Calculated properties

- MgCd2Zn2O5 (#160): r2SCANh calculated bandgap 1.49 eV
- La2MgWO6 (P-1): hybrid DFT (HSE06) calculated bandgap 1.60 eV
- Co2FePd (P4/nmm): HISS calculated bandgap 0.00 eV
- NbAs2 (C2/m), -1.2% biaxial strain in the (001) plane: PBE0 (remark: doubtful) calculated bandgap 0.58 eV [measured: unstrained NbAs2 (C2/m): band gap = 0 eV (a metal, no gap)]
- Ti6PtIn (#200), external pressure of 1.5 GPa: PBEsol+DMFT calculated bandgap 0.00 eV
- Mg2CoIrAs2 (#72): hybrid DFT (HSE06) calculated bandgap 0.00 eV
- CaCe3P4 (#65): DFT (r2SCAN) calculated bandgap 0.00 eV
- Sr2AuCu (Amm2): LAK calculated bandgap 0.00 eV
- Mg3BN3 (P63/mmc), at 4 GPa: SCAN0 calculated bandgap 3.55 eV
- 6H-carborundum, ε_biax = +1.6% in the (0001) plane: evGW0@PBEsol calculated bandgap 2.82 eV [measured: unstrained SiC (6H, P63mc): band gap = 3.0 eV (300 K, indirect)]
- Ti2Nb2CN3 (Imm2): hybrid DFT (HSE06) calculated bandgap 0.00 eV
- Eu3Bi2S4F4 (#139), 2D slab, 1 monolayer: HSE06+D3(BJ) calculated bandgap 0.00 eV
- tuite (tricalcium orthophosphate): hybrid DFT (HSE06) calculated bandgap 7.48 eV
- Pb4Te3S (P4/mmm): hybrid DFT (HSE06) calculated bandgap 0.55 eV
- GdInI6 (C2): hybrid DFT (HSE06) calculated bandgap 2.35 eV
- WS1.25Se0.75 (P63/mmc), random alloy: hybrid DFT (HSE06) calculated bandgap 1.54 eV
- (NH4)2CrCl5·H2O (#62): hybrid DFT (HSE06) calculated bandgap 4.11 eV
- Ba3V2O8 (R-3m), on the r2SCAN structure: HISS calculated bandgap 6.12 eV [measured: band gap = 3.8 eV (powder, diffuse reflectance)]
- Cs2NaInH6 (#225), external pressure of 4.5 GPa: TPSSh calculated bandgap 2.53 eV
- SrCaMnTiO6 (#99): hybrid DFT (HSE06) calculated bandgap 1.76 eV
- CuMgCdInSe4 (#82): DD-r2SCANH with spin-orbit coupling calculated bandgap 1.56 eV
- C38H40Cl6N6O2S2 (P-1), at 2 GPa: HSE06+D3(BJ) (remark: doubtful: the cell isn't fully relaxed) calculated bandgap 1.12 eV
- FrZnBi (P-6m2): hybrid DFT (HSE06) calculated bandgap 0.00 eV
- KLiOsBr6 (P-31c): r2SCAN+rVV10 calculated bandgap 0.35 eV